When Ruddlesden–Popper Ba₃Zr₂O₇ is calculated with DFT (r2SCAN), the net magnetic moment is 0.00 μB per atom.
We ran HSE06+D3 on Cd₂HfCl₆ (space group #2) and found that its net magnetic moment is 0.00 μB per atom.
When alpha-Ti is calculated with DFT (PBE), the density of states within about 0.2 eV of the Fermi level is 1.089 states/eV per atom and the mean Fermi velocity is 2.513 10⁵ m/s.
When rock-salt LiBr (space group Fm-3m) (at 15 GPa) is calculated with PET-OMAD-S (machine-learned potential), the bulk modulus is 72 GPa. Experiment gives LiBr (Fm-3m) at ambient pressure a bulk modulus of 23.52 GPa (298 K, isothermal).
We ran PBEsol+DMFT at 600 K with a fixed double counting on Ta₂FeSi₂ (space group #71) (double counting: fixed, kelvin: 600) and found that its magnetic ions' share of the states at the poorer edge of the gap by DMFT, taken as 0 if there is no gap or a wide band sets it is 0.0 % and its mean lasting moment of the Fe atoms by DMFT is 0.5 μB.
When BaZrN₂ (space group #129) is calculated with r²SCAN+rVV10, the bulk modulus is 111 GPa.
We ran PBEsol+DMFT at 600 K, paramagnetic on La₂NiGaO₆ (space group #12) (double counting: following, kelvin: 600) and found that its gap of the paramagnet by DMFT is 0.0 eV, its paramagnet's largest lasting local moment along one axis by DMFT is 1.0 μB and its largest instantaneous local moment along one axis by DMFT is 1.36 μB.
When MoAg (space group #129) is calculated with DFT (PBEsol), the density is 10.47 g/cm³, the mean distance to the nearest neighbour is 2.668 Å, the lattice constant a is 3.254 Å, the lattice constant c is 6.106 Å and the mean distance from the Mo site to its 14 nearest neighbours is 2.929 Å.
When ordered Ga₀.₅Sc₀.₅N (space group #156) (at the lattice parameters of GaAlN₂) is calculated with DFT (PBEsol), the mean distance to the nearest neighbour is 1.891 Å and the mean distance from the Sc site to its 4 nearest neighbours is 1.961 Å.
We ran DFT (PBEsol) on GaSb (remark: without LO-TO splitting) and found that its highest zone-center phonon frequency is 220 cm⁻¹. Experiment gives GaSb (F-43m) a highest zone-centre phonon of 226 cm⁻¹ (by Raman scattering, on a bulk sample).
When BaSn2IF5 (space group Pmma) is calculated with r²SCAN+rVV10, the density is 5.53 g/cm³, the energy above competing phases is -20 meV/atom and the cohesive energy is 4.45 eV/atom.
When Gd₅Cr₃O₁₂ (space group #2) is calculated with r²SCAN+U, the net magnetic moment is 0.20 μB per atom.
We ran DFT (PBEsol) on YTlTe₂ (space group #166) (remark: without LO-TO splitting) and found that its highest zone-center phonon frequency is 175 cm⁻¹.
We ran DFT (r2SCAN) on ScTiFe₂Co₄ (space group #123) and found that its volume is 12.8 Å³ per atom.
We ran DFT (PBEsol) on Nb3Ir (space group Pm-3n) (remark: without LO-TO splitting) and found that its highest zone-center phonon frequency is 294 cm⁻¹.
We ran PET-OMat, quasi-harmonic to first order (on a structure that the potential relaxed and DFT didn't) on YbTiN₂ (space group #166) and found that its mean linear thermal expansion at 300 K by a learned potential is 8.9 10⁻⁶/K, its mean linear thermal expansion from 300 to 1000 K by a learned potential is 10.2 10⁻⁶/K, its mean Grüneisen parameter at 300 K by a learned potential is 1.91, its thermal expansion along a at 300 K by a learned potential is 9.3 10⁻⁶/K, its thermal expansion along b at 300 K by a learned potential is 9.3 10⁻⁶/K and its thermal expansion along c at 300 K by a learned potential is 8.1 10⁻⁶/K.
We ran DFT (PBE) on Li2HfMoO6 (space group R3) and found that its static dielectric constant is 38.2.
We ran DFT (r2SCAN) on ordered Ba₀.₅Sr₀.₅Mg₂ (space group #186) and found that its formation energy is -0.10 eV per atom.
When La2Pt (space group Pnma) is calculated with DFT (r2SCAN), the density is 8.20 g/cm³, the energy above competing phases is 75 meV/atom, the cohesive energy is 5.36 eV/atom and the states at Fermi level is 0.85 per eV per atom.
We ran MACE-MPA-0 (machine-learned potential) on a neutral O vacancy (site 2 of 4) in Li3Ti8O16 (space group P-4m2) (27-atom cell, from the pure elements) and found that its formation energy is 5.37 eV.
We ran r²SCAN+rVV10, for the best-conducting or the mean polarisation on PtPbBi (space group #216) and found that its energy of the lowest plasmon for the best-conducting or the mean polarisation is 12.14 eV.
When HfOsB (space group #189) is calculated with DFT (r2SCAN), the density is 16.05 g/cm³, the energy above competing phases is 33 meV/atom, the cohesive energy is 7.65 eV/atom and the states at Fermi level is 0.25 per eV per atom.
When Al₃MoO₆ (space group #148) is calculated with hybrid DFT (HSE06), the net magnetic moment is 0.00 μB per atom.
We ran DFT (PBEsol) on rutile GeO2 (space group P42/mnm) (-3.6% biaxial strain in the (001) plane, other dimensions held) and found that its calculated smallest direct gap is 2.456 eV. In the lab, unstrained GeO2 (rutile, P42/mnm) shows a band gap of 4.68 eV.